Calculated properties

| compound | space group | case | expt. | method | remark | result |
|---|---|---|---|---|---|---|
| Ag₄P₂S₇ | C2/c | neutral phosphorus vacancy defect (Vac_{P}), P-rich limit | - | DFT (r2SCAN) | - | defect formation energy without geometry optimisation 6.27 eV; change in net magnetic moment 1 μB |
| DyCoGe | Pnma | - | - | DFT (r2SCAN) | - | mean atomic volume 17.6 Å3/atom |
| cubic Y₂O₃ | Ia3̄ | gold interstitial (Auᵢ) | - | hybrid DFT (HSE06) | further charges may be stable | E(+3/+4) - E_VBM 0.08 eV; E_CBM - E(+3/+4) 5.57 eV; E(+2/+3) - E_VBM 1.21 eV; E_CBM - E(+2/+3) 4.44 eV; E(+1/+2) - E_VBM 1.24 eV; E_CBM - E(+1/+2) 4.41 eV |
| Ca₂Ag₂Zn₁₅ | R3̄m | - | - | DFT (r2SCAN) | - | bare Drude plasma energy 5.17 eV; minimum Drude plasma frequency over polarization directions 4.61 eV; lowest plasmon frequency 11.45 eV; localized surface plasmon resonance quality factor −ε1/ε2 at 633 nm 0.62; solar energy absorption of an opaque layer 26 %; daylight transmission at 10 nm thickness 18 % |
| Sc₂AsBi | P4/mmm | - | - | MS1 | - | mean atomic volume 24.0 Å3/atom |
| Sr₂Sn₂AsP | P4mm | - | - | PBEsol + SOC | - | plasma energy ħω_p 4.0 eV; ⟨v_F²⟩^(1/2) 0.79 ×10⁶ m/s; total density of states at EF (spin up + spin down) 0.28 per eV per atom; electron-phonon coupling strength 0.48; transport electron-phonon coupling constant 0.54; phonon energy at 50% of the integrated transport EPC strength λtr 8.6 meV |
| Li₆Ho(BO₃)₃ | P2₁/c | lithium vacancy defect (Vac_{Li}), Wyckoff position 4e (0.43, 0.0, 0.32), at the chemical potential limit most favorable to the defect | - | r2SCAN with HSE06 band edges | further charges may be stable | charge-state 0 formation energy (EF at the VB maximum) 1.20 eV; charge-state -1 formation energy (EF at the VB maximum) 2.81 eV |
| C9H8S3 | P212121 | - | - | r2SCAN+rVV10 | - | calculated smallest direct gap 2.58 eV |
| BaGeSi | P2₁3 | pH: 7 | - | a Pourbaix diagram (r2SCAN, with tabulated energies of ions and oxides) | - | energy above the Pourbaix hull at pH = 7 and E = 1.23 V 6.92 eV atom⁻¹; fraction of atoms, not counting oxygen and hydrogen, that pass into solution or the gas phase at pH 7 and a potential of 1.23 V 100 %; volume of oxygen-bearing solid decomposition products relative to the original volume at 1.23 V and pH 7 0.0 |
| BaCaAl4O8 | Pm | -0.75% biaxial strain in the (100) plane | - | HSE06+BSE | - | binding energy Eb of the lowest-energy direct exciton 0.832 eV; EX (lowest bright state) 5.370 eV; optical reflectivity at a wavelength of 589 nm 9.465 %; refractive index at a wavelength of 589 nm 1.889 |
| CsNaReH₉ | Pnma | - | - | r2SCAN shifted to the HSE06 gap | - | refractive index n (λ → ∞) 1.76; clamped-ion dielectric permittivity ε(∞) 3.11; refractive index at a wavelength of 589 nm 1.79; Δn(λ → ∞) 0.008; Δn at 589 nm 0.009; Abbe number 40 |
| Ag₃Te (112̄0) | P6₃/mmc | 9.2 Å thick layer | - | DFT (r2SCAN) | - | work function Φ 4.70 eV |
| a-As₃₆Ge₅Se₅₉ | - | - | - | r2SCAN+rVV10 | a learned potential made the glass | volumetric mass density 4.370 g/cm^3; Young's modulus E 15.304 GPa; average number of nearest neighbors per atom 2.460; average nearest-neighbor bond length 2.421 angstrom; energy of formation ΔEf -0.069 eV atom⁻¹ |
| LaAgAu₄ | F4̄3m | - | - | DFT (r2SCAN) | - | CIELAB lightness L* 78; colour parameter a* 0.00; CIELAB b* 1; C* value in CIELAB color space 1 |
| Ba2InIrO6 | Fm-3m | 193Ir Mössbauer spectrum | - | DFT (r2SCAN) | - | Ir IS vs. Ir metal -0.35 mm/s; quadrupole splitting ΔEQ of Ir 0.00 mm/s |
| Hf₃TaAs | Pm3̄m | - | - | SOGGA | - | minimum optical phonon frequency ω_min at the Γ point (imaginary modes negative) -73.48 1/cm |
| FePb | Cmmm | - | - | hybrid DFT (HSE06) | - | net spin moment 1.49 μB/atom |
| Ga₆N₃P₂As | Pm | neutral gallium vacancy defect (Vac_{Ga}) (site 4 of 6), periodic cell with 24 atoms | - | r2SCAN+D3(BJ) | - | electronic density of states near the Fermi level (within about 0.4 eV) 0.142 states/eV per atom |
| Ca₂LaSc | P4mm | - | - | DFT (r2SCAN) | - | real dielectric function ε1(633 nm) -9.0; imaginary dielectric function ε2(633 nm) 12 |
| SrCo(PO₄)₂ | R3̄ | - | - | r2SCAN+U | - | magnitude of CQ(Co) 128 MHz; position of the highest-frequency peak in the cobalt NQR spectrum 27.4 MHz; zz component of the P electric-field-gradient tensor in its principal axis system -1.68 ×10²¹ V/m²; P quadrupolar asymmetry parameter ηQ 0.00 |
| CrPt₆Ga | P4/mmm | - | - | DFT (r2SCAN) | - | Cr–Pt nearest-neighbor distance 2.76 angstrom; Pt–Ga nearest-neighbor distance 2.76 angstrom; nearest-neighbour Pt–Pt distance 2.76 angstrom |
| B1 CaTe | - | - | formation enthalpy -63 kcal/mol, or -1.37 eV/atom | BLYP | - | heat of formation -1.76 eV atom⁻¹ |
| Sc2Pt2In3Ge | Cm | - | - | DFT (r2SCAN) | - | Fermi-level density of states 0.25 per eV per atom |
| cubic AlAs(100) with a tetragonal AlGaAs₂(001) [zincblende (100)] overlayer, coincidence cell 2 | - | - | - | r2SCAN+rVV10 | not checked against measurements | valence band lineup (AlGaAs₂ measured from AlAs) 0.27 eV; conduction band lineup (AlGaAs₂ measured from AlAs) -0.03 eV |